Computed values

r2SCAN gives monoclinic ordered Mg0.5Zn0.5S (space group Cm, No. 8) a m*_DOS (electrons) of 0.25 mₑ, an effective density of states in the conduction band at 300 K of 3.1e+18 cm⁻³, an E_CB2 − E_CB1 of 0.60 eV, a hole effective mass of 1.6 mₑ, a m*_DOS,h of 2.7 mₑ and a hole effective density of states (Nv) at 300 K of 1.1e+20 cm⁻³.
HISS+SOC gives hexagonal Hf3Ti3CoSeS (space group P-6, No. 174) a near-Fermi-level density of states (DOS, window half-width ≈ 0.2 eV) of 0.366 states/eV per atom.
r2SCAN predicts that rhombohedral Mn3Sc3Se8 (space group R-3m, No. 166) has a calculated energy gap of 0.3 eV.
r2SCAN gives a self-trapped hole in skutterudite Co2Ge3S3 (space group R-3) (remark: no self-trapped carrier was found) an E_trap of 0.00 eV.
r2SCAN predicts that W2Mo (space group P-3m1) has a ρ × λ (worst axis) of 7.99 ×10⁻¹⁶ Ω m².
rev-vdW-DF2 gives LiB13C2 (space group Imma) a volumetric mass density of 2.31 g/cm3 and an E_hull (compound itself excluded from the hull) of -13 meV per atom.
PET-MAD-S 1.6 (machine-learned potential) gives tetragonal Zr4Ta2BiSb (space group P4/mmm, No. 123) (superlattice period 1 + 1) a bulk elastic modulus of 107 GPa.
r²SCAN+rVV10 and r²SCAN predicts that hexagonal Cd(OH)Cl (space group P63mc, No. 186) has a highest longitudinal piezoelectric constant e of 0.95 C/m2, a longitudinal piezoelectric d constant maximised over direction of 27.0 pC/N, a maximum shear piezoelectric response d_shear of 23.8 pC/N, a magnitude of the hydrostatic piezoelectric strain constant of 13.8 pC/N, a longitudinal piezoelectric g constant maximised over direction of 339 mV m/N and a largest squared electromechanical coupling coefficient for thickness vibration of 24.7 %.
r2SCAN gives monoclinic Bi2Ti2O7 (space group C2/m, No. 12) a calculated V(∂E_g^dir/∂V) of -1.42 eV and a bulk modulus B of 30.6 GPa.
HSE06 + SOC gives electrons in the conduction band of monoclinic ordered BaTe0.5Se0.25S0.25 (space group P2/m, No. 10) a S (300 K, doping 1e+18 cm⁻³) of -493 μV K⁻¹, a S (300 K, doping 1e+19 cm⁻³) of -297 μV K⁻¹, a S (300 K, doping 1e+20 cm⁻³) of -122 μV K⁻¹ and a S (300 K, doping 1e+21 cm⁻³) of -31 μV K⁻¹.
HSE06 predicts that the (010) surface of monoclinic CuInTeS (space group Cc, No. 9) (terminated by Cu over S, from the bulk band edges) has a surface electron affinity of 4.5 eV.
r²SCAN + SOC predicts that electrons in Cd2BeO3 (space group Cmc21) has a S (600 K, doping 1e+18 cm⁻³) of -413 μV K⁻¹, a S (600 K, doping 1e+19 cm⁻³) of -222 μV K⁻¹ and a S (600 K, doping 1e+20 cm⁻³) of -77 μV K⁻¹.
r2SCAN gives rhombohedral Pd3Pt2Cu6 (space group R-3m, No. 166) an electronic density of states N(E_F) with SO coupling of 0.42 per eV per atom.
r2SCAN gives tetragonal La5Sc4Ga4 (space group I4/m, No. 87) a modulus of the gallium nuclear quadrupole coupling e²Qq/h of 14.8 MHz and a highest ν_NQR(Ga) of 7.42 MHz.
r2SCAN predicts that Sc3Rh4Hg2H (space group I4/mmm) has a V/N of 16 Å³/atom.
r2SCAN gives trigonal TiReS3Se (space group P3m1, No. 156) a magnetic moment per atom of 0.1 μB/atom.
r2SCAN gives Pb5(PO4)3Cl (space group P63/m) a VB1–VB2 splitting of 0.00 eV.
r2SCAN predicts that tetragonal NbPt9Ga2 (space group P4/mmm, No. 123) (remark: metallic, and in good metals electrons carry most of the heat) has a bulk modulus divided by modulus of rigidity of 2.87, a v_l of 4.43 km/s, a transverse sound velocity of 2.16 km/s, an average elastic wave velocity v_m of 2.43 km/s, a Debye temperature of 292 K and a κ_L,min of 0.79 W/m-K.
r2SCAN gives SrTl (space group Pm-3m) a Fermi-level DOS projected onto Sr 4d orbitals (per eV per Sr atom) of 0.35, a Fermi-level DOS projected onto Tl 6s orbitals (per eV per Tl atom) of 0.044 and a Fermi-level DOS projected onto Tl 6p orbitals (per eV per Tl atom) of 0.60.
HSE06 + SOC gives electrons in the conduction band of monoclinic Hf2ZrSe6 (space group C2/m, No. 12) a (S²σ/τ)_max at T = 300 K of 16 ×10¹⁰ W/(m K² s), a (S²σ/τ)_max at T = 600 K of 40 ×10¹⁰ W/(m K² s) and a (S²σ/τ)_max at T = 900 K of 65 ×10¹⁰ W/(m K² s).
r2SCAN predicts that orthorhombic Fe3Al4N5 (space group C222, No. 21) has a bulk elastic modulus of 180 GPa.
r2SCAN predicts that cubic Y3Al5S12 (space group Ia-3d, No. 230) (temperature: 600 K) has a cubic anharmonicity of the forces at classical thermal amplitudes as a percentage of the harmonic term of 24, a Γ_4ph as a percentage of Γ_total for heat-carrying phonons of 6 and a percentage of κ_lat carried by phonon coherences of 42.
r2SCAN predicts that the (100) surface of walstromite (BaCa2Si3O9) (terminated by O over O and O, from the bulk band edges) has a surface electron affinity of 0.7 eV.
PBEsol predicts that rhombohedral Y2CoMnO6 (space group R-3, No. 148) (remark: without LO-TO splitting) has a highest Γ-point phonon frequency of 615 cm-1. Experimentally, Y2CoMnO6 (P21/c) has a highest zone-centre phonon of 634 cm⁻¹ (polycrystal, 10 K, Raman).